DFT results

- Ca2SO (P4/mmm): GGA-PBEsol bulk modulus K 76 GPa
- Na4H3I (Pm-3m): LDA bulk modulus K 21 GPa
- Al5CrO8(OH)2 (P1): r2SCAN+U bulk modulus K 225 GPa
- wurtzite AlSb (P63mc): r²SCAN bulk modulus K 56 GPa [measured: AlSb (F-43m): bulk modulus 58.2 GPa]